Computed values

r²SCAN run on TaNb2Al2 (space group P4/mbm) finished: nearest neighbours (Al–Al) = 2.48 Å, nearest neighbours (Nb–Al) = 2.63 Å, nearest neighbours (Ta–Al) = 2.76 Å
r²SCAN+rVV10 with HSE06 band edges run on Si2N2O(100) (Cmc2_1)/CuAlO2(11-20) (P6_3/mmc) heterojunction finished: valence offset (film less substrate) = -0.288 eV, conduction offset (film less substrate) = 2.86 eV
r²SCAN run on SrCaSn2O6 (space group Pmn2_1), at 600 K finished: frequency below which heat is carried (50%) = 68 cm-1, frequency below which heat is carried (90%) = 383 cm-1
LDA run on Sn3O4 (space group P2_1/c), Ta atom occupying a Sn lattice site (3-fold site), 1 in 12 finished: net spin moment of the cell = 0.999 μB
r²SCAN run on Au3ScO6 (space group P-1) finished: nearest neighbours (Au–O) = 1.97 Å, nearest neighbours (Sc–O) = 2.08 Å
r²SCAN run on Zr3RhGa3Ge2 (space group P-62m) finished: mean Bader basin volume (Zr) = 15.1 Å³, mean Bader basin volume (Rh) = 19.8 Å³, mean Bader basin volume (Ga) = 15.5 Å³, mean Bader basin volume (Ge) = 21.7 Å³
r²SCAN+D3(BJ)-ATM run on InAl2Sb3 (space group Pm), neutral In-on-Sb antisite (site 3 of 6), 48-atom cell, from the pure elements (remark: doubtful: it includes the strain energy of another functional's geometry) finished: formation energy = 2.3 eV
r²SCAN run on Ag4Zn4Ga (space group I4/mmm) finished: permittivity at 633 nm (ε1) = -22, permittivity at 633 nm (ε2) = 17
r²SCAN run on Ti3B4 (space group Immm) finished: plasma energy = 4.1 eV, root mean square Fermi speed = 0.46 ×10⁶ m/s, coupling weighted logarithmic mean phonon energy = 45 meV, coupling weighted root mean square phonon energy = 53 meV, lambda times mean square phonon energy = 630 meV², phonon energy below which half of lambda lies = 39 meV
PBEsol run on In2Ga2Al3N7 (space group R3m) (remark: doubtful) finished: static dielectric constant = 11
r²SCAN run on LaCuGa2 (space group Cmcm) finished: plasma frequency = 2.98 eV, rms Fermi velocity = 4.53 ×10⁵ m/s, resistivity times mean free path = 28.5 ×10⁻¹⁶ Ω m², lowest plasma frequency = 2.70 eV, highest plasma frequency = 3.24 eV, resistivity times mean free path along best axis = 26.2 ×10⁻¹⁶ Ω m²
r²SCAN+U run on NbWO5 (space group C2/m) finished: largest atomic moment = 0.35 μB, magnetisation = 0.00 T, lead of parallel spins over the best other order = -1 meV per magnetic atom
r²SCAN shifted to the HSE06 gap run on CrN2 (space group P63/mmc) finished: refractive index at long wavelengths = 4.95, electronic permittivity = 24.5, refractive index at 589 nm = 5.65, birefringence at long wavelengths = 0.367, birefringence at 589 nm = 0.266, onset of direct absorption at 1 per μm = 0.72 eV
r²SCAN run on ScTiPt2Cu2Al2 (space group P-4m2) finished: electrons per atom (filled shells, Sc 3d) = 2.0, band centre from the Fermi level (filled shells, Sc 3d) = -2.74 eV, electrons per atom (filled shells, Ti 3d) = 2.9, band centre from the Fermi level (filled shells, Ti 3d) = -2.42 eV, electrons per atom (filled shells, Pt 5d) = 9.0, band centre from the Fermi level (filled shells, Pt 5d) = -4.24 eV
r²SCAN+rVV10 run on MnSb4Se7 (space group Cm) finished: energy above hull = 21 meV/atom, cohesive energy = 3.17 eV/atom, density = 5.63 g/cm³, formation energy with spin-orbit coupling = -0.368 eV/atom
PBEsol run on MnNi3Ga2 (space group P-3m1) finished: formation energy = -0.3 eV/atom
PBEsol run on Mg2Cd2S3Se (space group P3m1) (remark: without LO-TO splitting) finished: highest zone-center phonon frequency = 360 cm-1
r²SCAN run on filled beta-Mn-type Mo3Rh2N finished: reflectance (450 nm) = 66 %, reflectance (550 nm) = 67 %, reflectance (633 nm) = 68 %, reflectance (650 nm) = 68 %
r²SCAN run on LaPd4Sb(010) surface (space group Cmmm), top layer a half layer of LaSb, then Pd finished: outer atoms move out from slab middle (La) = -0.59 Å, outer atoms move out from slab middle (Sb) = -0.08 Å
AM05 run on Ca2LaBiO6 (space group R-3) (remark: without LO-TO splitting) finished: highest zone-center phonon frequency = 580 cm-1
a learned potential, on a structure that the potential relaxed and DFT didn't run on Mn3F8 (space group P21212) finished: volume by a learned potential, on a structure that it relaxed and DFT didn't = 13.00 Å³ per atom, formation energy by a learned potential, on a structure that it relaxed and DFT didn't = -2.765 eV per atom, energy above rivals by a learned potential, on a structure that it relaxed and DFT didn't = 20 meV per atom
r²SCAN run on Y2C (space group Fd-3m) finished: states at the Fermi level = 0.61 per eV per atom
r²SCAN run on Tb2Ni3Si5 (space group Ibam) finished: interband ε2 (3 eV) = 15, interband ε2 (5 eV) = 11
r²SCAN run on SrEuAg2S2F2 (space group P4mm) finished: formation energy = -2.2 eV/atom
r²SCAN run on CaLaNS (space group R3m), at 300 K finished: frequency below which heat is carried in 100 nm grains (50%) = 86 cm-1, frequency below which heat is carried in 100 nm grains (90%) = 214 cm-1
r²SCAN run on CoPdPt3 (space group C2/m) finished: electrons per atom (filled shells, Co 3d) = 7.5, band centre from the Fermi level (filled shells, Co 3d) = -2.71 eV, electrons per atom (filled shells, Pd 4d) = 9.3, band centre from the Fermi level (filled shells, Pd 4d) = -2.75 eV, electrons per atom (filled shells, Pt 5d) = 9.0, band centre from the Fermi level (filled shells, Pt 5d) = -3.50 eV
r²SCAN run on AgGaSeS (space group Pmm2), 3 + 3 superlattice finished: shear modulus (Hill average) = 19.91 GPa, Young's modulus (Hill average) = 54.07 GPa, Poisson's ratio (Hill average) = 0.358, longitudinal speed of sound in a polycrystal = 4.161 km/s, transverse speed of sound in a polycrystal = 1.959 km/s, elastic Debye temperature = 230.5 K
HISS run on Cu2SiS3 (space group Cmc2_1) finished: calculated band gap = 2.8 eV; vs lab value: Cu2SiS3 (Cc): band gap 2.56 eV (powder)
r²SCAN run on TmPtGa (space group Pnma) finished: colour CIELAB (L*) = 74, colour CIELAB (a*) = 1, colour CIELAB (b*) = 6, colour CIELAB (C*) = 6
r²SCAN+U run on K2Ti8O17(010) surface (space group C2/m) finished: surface energy = 0.8 J/m2
r²SCAN run on Pd7GeSb2 (space group I4/mmm) finished: interband ε2 (3 eV) = 10, interband ε2 (5 eV) = 6.3
HSE06 + spin-orbit coupling run on C2H8Li2N10O3 (space group P-1), conduction-band electrons (remark: The electrons are so heavy that they may hop rather than move in bands, which the calculation assumes) finished: Seebeck coefficient at 300 K (doping 1e+18 per cm³) = -678 μV/K, Seebeck coefficient at 300 K (doping 1e+19 per cm³) = -479 μV/K, Seebeck coefficient at 300 K (doping 1e+20 per cm³) = -281 μV/K, Seebeck coefficient at 300 K (doping 1e+21 per cm³) = -81 μV/K